## NpNiB4 in Pbam
r²SCAN results
E_f: -0.50 eV/atom

## Al1 B2 Hf2 in P-6m2, no. 187
r²SCAN results
E_f: -0.78 eV/atom

## CsNbMo2S6 in P-62m
r²SCAN+rVV10 results
magnetic moment: 0.00 μB per atom

## Sc2Hf2Os3Pt in P4/mmm
r²SCAN results
mass density: 14.81 g/cc
cohesive energy: 7.23 eV/atom
density of states at the Fermi level: 0.15 per eV per atom

## leiteite (zinc metaarsenite)
r²SCAN results
magnetic moment: 0.00 μB per atom

## LiPO₂F₂ (lithium difluorophosphate) in P-42₁m, no. 113
r²SCAN results
magnetic moment: 0.00 μB per atom

## LaNi₅ (lanthanum pentanickel) in F-43m, no. 216
r²SCAN results
atomic volume: 14.0 Å^3/atom
lab value: LaNi5 (P6/mmm): volume = 14.42 Å³/atom (diffraction)

## GeAs in P63mc
r²SCAN+D4 results
magnetic moment: 0.00 μB per atom

## TlI-type tin monosulfide
HSE06, on the structure from r²SCAN+rVV10, of the electrons alone, at long wavelengths results
refractive index n (HSE06): 3.922
optical birefringence from the HSE06 hybrid functional: 0.901
lab value: SnS (orthorhombic): refractive index = 3.6 (single crystal, infrared, extrapolated to zero wavelength, excluding lattice and free-carrier parts, infrared reflection)

## Cs2LiMnH6 in P-3m1
r²SCAN results
remark: the magnetic order is undecided
magnetic moment: 0.00 μB per atom

## Cl2 F2 Tc1 in I-42m, no. 121
a study of an altermagnet's splitting in HSE06 (with r²SCAN's k-mesh correction) results
remark: from a coarse k-mesh
mean AM spin splitting at the HSE06 level: 0.070 eV

## arsenopyrite iron arsenic sulfide
PET-OMAD-S (machine-learned potential) results
remark: without LO-TO splitting
top zone-centre optical mode: 460 cm⁻¹

## Co1 Ni1 P1 in F-43m, no. 216
r²SCAN results
atomic volume: 11.5 Å^3/atom

## Au2 Ra1 in P6/mmm, no. 191
r²SCAN, for the best-conducting or the mean polarisation results
lowest plasmon energy (best-conducting or mean polarization): 7.07 eV

## NiAs-type vanadium phosphide in P6₃/mmc, no. 194
GGA-PBEsol results
(ρλ)_ab: 15.11 10⁻¹⁶ Ω m²
ρλ figure of merit for c-axis transport: 12.88 10⁻¹⁶ Ω m²

## Ag1 S2 Sc1 in R-3m, no. 166
GGA-PBEsol results
lowest zone-centre optic mode frequency (negative when imaginary): 46.88 cm⁻¹

## akimotoite (magnesium metasilicate), at 3 GPa
GGA-PBE results
remark: doubtful
direction-averaged hole mass mh (harmonic mean): 2.536 m_0

## Ga1 Se4 Sn1 Tl1 in I222, no. 23
r²SCAN results
mass density: 5.38 g/cc
formation energy ΔEcp relative to the most competing phases: 5 meV/atom
cohesive energy: 3.19 eV/atom
lab value: Ga1 Se4 Sn1 Tl1 (cubic, Pa-3): density = 5.77 g/cm³ (X-ray density)

## B1 F5 Li2 in I4₁/amd, no. 141
the RPA on the volume (on PBEsol's orbitals) results
V0 (RPA): 10.01 Å^3/atom

## Ti2GeO6 in C222
HSE06 results
calculated band gap: 5.39 eV

## Al3 Rh1 Sc2 in R-3m, no. 166
r²SCAN results
E_f: -0.79 eV/atom

## Ge1 Si2 Th6 in I4/mcm, no. 140
r²SCAN results
mass density: 10.20 g/cc
formation energy ΔEcp relative to the most competing phases: 11 meV/atom
cohesive energy: 6.01 eV/atom
density of states at the Fermi level: 0.58 per eV per atom

## NaYRuH6 in F-43m
at 0 K, LDA results
maximum clamped Pockels coefficient r^S: 7.58 pm/V
max. n³r^S: 102.7 pm/V
largest clamped electro-optic figure of merit n³r/ε with ε along the field: 8.57 pm/V

## B2 ScAg
LDA results
atomic volume: 18.6 Å^3/atom
lab value: volume = 19.86 Å³/atom (diffraction)